Simulation summary

With Stillinger-Weber (force field), we obtain for Zn3Se2Te (space group No. 44) a lowest zone-centre optic mode frequency (negative when imaginary) of 89.89 cm^-1.

Calculations on Be2Cd3Te5 (space group No. 119) with PET-OMat-S (machine-learned potential) yield a lowest zone-centre optic mode frequency (negative when imaginary) of 29.56 cm^-1.

With PET-OMAD-S (machine-learned potential), we obtain for CuO (cupric oxide) (space group No. 160) a lowest zone-centre optic mode frequency (negative when imaginary) of 47.79 cm^-1.

With PBEsol, we obtain for CsRbPdH4 (space group Pmmm) a lowest zone-centre optic mode frequency (negative when imaginary) of 49.07 cm^-1, a ⟨ε_∞⟩ of 3.286 and a direction-averaged n(0) of 1.813.

With BLYP, we obtain for NbP2 (niobium diphosphide) (space group No. 12) (biaxial ε_∥ = +1%, (001) plane) a lowest zone-centre optic mode frequency (negative when imaginary) of 165.1 cm^-1.

Calculations on HfNi5 (space group No. 65) with PBEsol yield a lowest zone-centre optic mode frequency (negative when imaginary) of 130.1 cm^-1.

Calculations on SrLaAg2Ga2 (space group No. 164) (-1.2% [11-20] uniaxial strain) with HSE06 (remark: doubtful: it relaxed to a cell whose proportions differ from the given one's by over 8%) yield a lowest zone-centre optic mode frequency (negative when imaginary) of 71.99 cm^-1.

Calculations on TaRhCoZn (space group No. 119) (pressure: 5 GPa) with HSE06 yield a lowest zone-centre optic mode frequency (negative when imaginary) of 152.1 cm^-1.

Calculations on SrMg2As2 (space group No. 164) (+3% [0001] uniaxial strain) with PBEsol yield a lowest zone-centre optic mode frequency (negative when imaginary) of 103.4 cm^-1, a directionally averaged lattice thermal conductivity κ_L at room temperature of 5.971 W m-1 K-1, a κ_L perpendicular to c at room temperature of 6.102 W m-1 K-1, a c-axis lattice thermal conductivity at room temperature of 5.708 W m-1 K-1 and a direction-averaged lattice contribution to the thermal conductivity at room temperature with every element isotopically pure of 6.038 W m-1 K-1.

With PET-OMat-S (machine-learned potential), we obtain for Co2NiAl3 (space group No. 12) (biaxial ε_∥ = -4.5%, (001) plane) a lowest zone-centre optic mode frequency (negative when imaginary) of 149.6 cm^-1.

With r²SCAN, we obtain for Ba2SrO3 (space group No. 63) a lowest zone-centre optic mode frequency (negative when imaginary) of 85.81 cm^-1, a ⟨ε_∞⟩ of 4.038 and a direction-averaged n(0) of 2.009.

Calculations on KNa2PO3S (space group Cm) with MACE-MPA-0 (machine-learned potential) yield a lowest zone-centre optic mode frequency (negative when imaginary) of 77.75 cm^-1.

Calculations on Bi2O3 (space group R-3c) with PBEsol yield a lowest zone-centre optic mode frequency (negative when imaginary) of 78.59 cm^-1.

With r²SCAN, we obtain for V2WB6 (space group No. 166) a lowest zone-centre optic mode frequency (negative when imaginary) of 194.2 cm^-1.

Calculations on Hf4ZnSnN2 (space group No. 187) with SevenNet-l3i5 (machine-learned potential) yield a lowest zone-centre optic mode frequency (negative when imaginary) of 43.62 cm^-1.

Calculations on ordered NaBr0.5Cl0.5 (space group No. 65) with r²SCAN yield a lowest zone-centre optic mode frequency (negative when imaginary) of 16.13 cm^-1, a ⟨ε_∞⟩ of 2.093 and a direction-averaged n(0) of 1.447.

With r²SCAN, we obtain for ZrSc7As4 (space group No. 121) a lowest zone-centre optic mode frequency (negative when imaginary) of 112.3 cm^-1.

Calculations on LaInS2 (space group P63/mmc) with MACE-MPA-0 (machine-learned potential) yield a lowest zone-centre optic mode frequency (negative when imaginary) of 24.98 cm^-1.

Calculations on Au2Ag5 (space group No. 12) with EAM (force field) yield a lowest zone-centre optic mode frequency (negative when imaginary) of 71.09 cm^-1.

With PET-OMat-S (machine-learned potential), we obtain for Y2Sc3In2N7 (space group No. 160) (biaxial ε_∥ = -3%, (0001) plane) a lowest zone-centre optic mode frequency (negative when imaginary) of 62.60 cm^-1.

Calculations on NaO3 (space group P21) (at 10 GPa) with r²SCAN (remark: doubtful: the cells may differ in a second way, such as a distortion that only some of them made, so their differences needn't come from the stated change) yield a lowest zone-centre optic mode frequency (negative when imaginary) of 133.6 cm^-1.

Calculations on Y4PdNi2Zn (space group No. 166) with MACE-MPA-0 (machine-learned potential) yield a lowest zone-centre optic mode frequency (negative when imaginary) of 55.03 cm^-1.

Calculations on ordered Hf0.5Ti1.5Si (space group No. 164) with PBEsol yield a lowest zone-centre optic mode frequency (negative when imaginary) of 145.1 cm^-1.

Calculations on NbRh (space group No. 10) (pressure: 9 GPa) with r²SCAN yield a lowest zone-centre optic mode frequency (negative when imaginary) of 84.46 cm^-1.

With vdW-DF2, we obtain for Li2TiF6 (lithium hexafluorotitanate) (space group No. 162) a lowest zone-centre optic mode frequency (negative when imaginary) of 175.2 cm^-1.

Calculations on Au3Sn6BiSb2 (space group No. 12) (-0.75% [001] uniaxial strain) with r²SCAN yield a lowest zone-centre optic mode frequency (negative when imaginary) of 41.23 cm^-1.

With PBEsol, we obtain for TiNbCuAl5 (space group No. 123) a lowest zone-centre optic mode frequency (negative when imaginary) of 55.37 cm^-1.

With r²SCAN, we obtain for C40 CrSi2 (space group P6222) a lowest zone-centre optic mode frequency (negative when imaginary) of 209.4 cm^-1, a directionally averaged lattice thermal conductivity κ_L at room temperature of 27.98 W m-1 K-1, a κ_L perpendicular to c at room temperature of 25.02 W m-1 K-1, a c-axis lattice thermal conductivity at room temperature of 33.89 W m-1 K-1 and a direction-averaged lattice contribution to the thermal conductivity at room temperature with every element isotopically pure of 29.89 W m-1 K-1. As measured, CrSi2 (P6222) has a thermal conductivity of 6 W/(m K) (ceramic, 298 K, pressed and sintered), a thermal conductivity of 10.5 W/(m K) (single crystal, in the basal plane, 300 K, less the electrons' part) and a thermal conductivity of 14.5 W/(m K) (single crystal, along c, 300 K, less the electrons' part).

Calculations on Heusler NbRu2Al with rev-vdW-DF2 yield a lowest zone-centre optic mode frequency (negative when imaginary) of 201.5 cm^-1.

With r²SCAN, we obtain for Y2MnFe3Al4C2 (space group No. 69) a lowest zone-centre optic mode frequency (negative when imaginary) of 38.64 cm^-1.

Calculations on ordered LiNbSe1.5S0.5 (space group No. 156) (+3% [11-20] uniaxial strain) with r²SCAN yield a lowest zone-centre optic mode frequency (negative when imaginary) of 46.38 cm^-1.

With r²SCAN, we obtain for CaIn2SnO6 (space group R3) (+1.5% biaxial strain in the (10-10) plane) a lowest zone-centre optic mode frequency (negative when imaginary) of 131.8 cm^-1, a ⟨ε_∞⟩ of 4.090 and a direction-averaged n(0) of 2.022.